Crystal  Symmetry  measured  Theory  Spin magnetisation [T]
tetragonal Pd9Pt2Ag  P4/mmm, #123  -  r²SCAN+SOC  0.24
hexagonal Fe3GeTe2 (iron germanium telluride)  P63/mmc, #194  saturation moment per atom 0.7391 μB (2 K, vibrating-sample magnetometry)  r²SCAN+SOC  0.70
orthorhombic V7Al  Cmmm, #65  -  r²SCAN+SOC  0.10
tetragonal WFeRh2  P4/mmm, #123  -  r²SCAN+SOC  0.41
Ta2CoAs  P21/m  -  r²SCAN+SOC  0.14
tetragonal La2CoIn  P4/mmm, #123  -  r²SCAN+SOC  0.09
Co3RuS8  R-3  -  r²SCAN+SOC  0.20
AlCrS3  Cmc21  -  r²SCAN+SOC  0.36
cubic ScFeRhIr  F-43m, #216  -  r²SCAN+SOC  0.91
orthorhombic Rh2NiGe  Fmmm, #69  Rh2NiGe (Fm-3m): saturation moment per atom 0.1425 μB (4.2 K, magnetization)  r²SCAN+SOC  0.30